Calculated properties

r2SCAN+rVV10 run on Sr₄Pt₂Bi₅ in P2/m finished: N(E_F) = 0.39 per eV per atom
DFT (PBEsol) run on Hf₃Ru₂Fe in P4/mmm finished: calculated band gap = 0.00 eV
r2SCAN meta-GGA run on Ca₃Mg₂Ni₁₃ in R3̄m finished: average Bader volume of Ca = 12.0 Å3, average Bader volume of Mg = 6.2 Å3, average Bader volume of Ni = 15.3 Å3
r2SCAN meta-GGA run on Sc2InIrO8 in Cmmm finished: iridium site moment = 0.74 μ_B
r2SCAN+rVV10 run on As₂S₅ in C2/c finished: mean As on-site force constant = 174 N/m, mean S on-site force constant = 135 N/m
r2SCAN+SOC run on Ge(SO4)2 in C2/c finished: VB spin splitting = 0.00 meV, k-linear spin-splitting coefficient of the valence band = 0.00 eV Å, conduction-electron spin splitting = 0.00 meV, k-linear conduction-band spin-splitting coefficient = 0.00 eV Å
DFT (PBE) run on KEuPSe₄ in P2₁/m finished: average volume per atom = 30.5 Å^3/atom; vs experiment: volume = 29.30 Å³/atom (173 K, diffraction)
r2SCAN meta-GGA run on Co₃Pt in C2/m finished: 3d-projected electron count per Co site in the occupied bands = 7.7, cobalt 3d band centre (filled states only, Fermi level at zero) = -2.84 eV, 5d-projected electron count per Pt site in the occupied bands = 9.0, platinum 5d band centre (filled states only, Fermi level at zero) = -4.18 eV
r2SCAN+U run on BaCe(CO₃)₂F in R3̄m finished: vibrational Helmholtz free energy at 50 K = 91 meV per atom, vibrational Helmholtz free energy at 100 K = 89 meV per atom, vibrational Helmholtz free energy at 200 K = 77 meV per atom, vibrational Helmholtz free energy at 298 K = 57 meV per atom, vibrational Helmholtz free energy at 600 K = -34 meV per atom, vibrational Helmholtz free energy at 1000 K = -205 meV per atom
r2SCAN meta-GGA run on V₂PdPt in P4/mmm finished: average volume per atom = 14.2 Å^3/atom
r2SCAN+rVV10 with HSE06 band edges run on Cs₃Al₂Sb₃ in P2₁/m, Al antisite on the Sb site (Al_Sb), on the 2e position, fractional coordinates 0.32, 0.25, 0.46 finished: (2+/+) double donor level above the valence band = 0.24 eV, (2+/+) double donor level below the conduction band = 1.02 eV, (+/0) donor level above the valence band = 0.46 eV, (+/0) donor level below the conduction band = 0.80 eV, (0/-) acceptor level above the valence band = 0.94 eV, (0/-) acceptor level below the conduction band = 0.32 eV
r2SCAN meta-GGA run on ScZr2Rh in P4mm finished: Im ε_inter at ħω = 0.5 eV = 70, Im ε_inter at ħω = 0.75 eV = 51, Im ε_inter at ħω = 1 eV = 40, Im ε_inter at ħω = 1.25 eV = 37, Im ε_inter at ħω = 1.5 eV = 29, Im ε_inter at ħω = 2 eV = 20
r2SCAN meta-GGA run on NiCN2 in P63/mmc, at 600 K finished: phononic part of the thermal conductivity for heat flow along the crystallographic a axis = 7.3 W/(m K), κ_ph ∥ b = 7.3 W/(m K), κ_lat (c axis) = 8.7 W/(m K)
r2SCAN+rVV10 with HSE06 band edges run on GaF₃(011̄2) with a LiB₃O₅(100) overlayer finished: valence band offset ΔE_v (positive if lower in GaF₃) = 1.40 eV, conduction band offset ΔE_c (positive if lower in GaF₃) = 2.05 eV
DFT (PBEsol) run on NiGa₂Se₄ in I4̄2m (remark: doubtful) finished: lattice constant c = 11.07 Å
r2SCAN+rVV10 run on MgCd₃Te₄ in Amm2 finished: shear modulus G = 13.4 GPa, Young's modulus = 36.3 GPa, transverse contraction ratio = 0.35, density ρ = 5.28 g/cc, K = 41.5 GPa, universal elastic anisotropy index = 1.0
r2SCAN meta-GGA run on SrPb(BO₃)₂ in R3̄ finished: density ρ = 5.41 g/cc, energy relative to competing phases = -12 meV per atom, cohesive energy per atom = 5.71 eV/atom
r2SCAN with HSE06 band edges run on Na3As-type Li₃P, Ge atom occupying a P lattice site (Ge_P), growth conditions most conducive to defect formation finished: formation energy at the VBM for charge state +1 = 0.57 eV, formation energy at the VBM for charge state 0 = 0.85 eV, formation energy at the VBM for charge state -1 = 1.69 eV
r2SCAN+rVV10 run on AuBr2 in P-1 finished: m_h* (19° from c) = 1.4 m_0, hole effective mass at 15° from the normal to the ac plane = 2.2 m_0, hole mass 26° off the bc-plane normal = 4.1 m_0
r2SCAN meta-GGA run on BiMg2IrO8 in Cmmm finished: ratio of bulk to shear moduli (K/G) = 2.01, longitudinal elastic wave velocity (v_l) = 5.81 km s⁻¹, sound velocity v_T (shear mode) = 3.17 km s⁻¹, v_m = 3.54 km s⁻¹, θ_Debye = 466 K, κ_L,min = 1.3 W/(m K)
r2SCAN meta-GGA run on CaMg₂PtAl₃Ge₂ in Amm2 finished: distance between the nearest platinum and aluminum atoms = 2.55 Å, distance between the nearest aluminum and germanium atoms = 2.59 Å, distance between the nearest magnesium and platinum atoms = 2.71 Å, distance between the nearest calcium and germanium atoms = 2.95 Å
r2SCAN meta-GGA run on SrNiAl₄ in Pmma finished: Sr 4d partial density of states at the Fermi level per eV per Sr atom = 0.30, Ni 3d partial density of states at the Fermi level per eV per Ni atom = 0.27, Al 3p partial density of states at the Fermi level per eV per Al atom = 0.18
HSE06 hybrid DFT run on BaSrAlNbO₆ in F4̄3m finished: calculated direct gap E_g^dir = 4.49 eV
r2SCAN meta-GGA run on Y₃GaS₆ in Cmc2₁ finished: highest linear electro-optical (Pockels) coefficient = 2.46 pm/V, maximum electro-optic figure of merit n³r = 36.8 pm/V, maximum n³r/ε with ε along the applied field = 2.91 pm/V
HSE06 hybrid DFT run on RbMgAsS₃ in P2₁/m finished: calculated direct gap E_g^dir = 2.42 eV, calculated band gap including spin-orbit coupling = 1.99 eV
PET-OMat-S (machine-learned potential) run on Ti₂AlSiGe in Imm2 finished: lowest optical-branch frequency at the BZ center (negative for an imaginary mode) = 75.42 cm⁻¹
r2SCAN+rVV10 run on Fr₂KSbI₆ in Fm3̄m finished: enthalpy of formation = -1.17 eV/atom
r2SCAN+U+rVV10 run on Mn5CrO12 in C2/m, at 300 K finished: median speed of heat-carrying phonons along the lowest-κ direction = 1.8 km s⁻¹, median relaxation time τ of the heat carriers in the most thermally resistive direction = 26 ps
r2SCAN+U+rVV10 run on CoMoO₄Cl in P4/nmm finished: calculated direct gap E_g^dir = 1.68 eV
r2SCAN with HSE06 band edges run on Ba₂(BO₃)Br in P3̄m1, Se atom occupying a Br lattice site (Se_Br) (remark: further charges may be stable) finished: (0/-) acceptor level above the valence band = 1.39 eV, (0/-) acceptor level below the conduction band = 3.50 eV
r2SCAN meta-GGA run on BaGaF₆ in R3̄m (remark: has imaginary modes; may be too low, without LO-TO splitting) finished: maximum phonon frequency = 533 cm⁻¹
r2SCAN with HSE06's shift run on melt-quenched amorphous Nb₀.₅₉Ti₀.₂₄Ta₀.₁₁Ba₀.₀₆Ox (remark: a learned potential made the glass) finished: calculated Tauc gap energy E_T = 4.139 eV, optical constant n at 633 nm = 2.156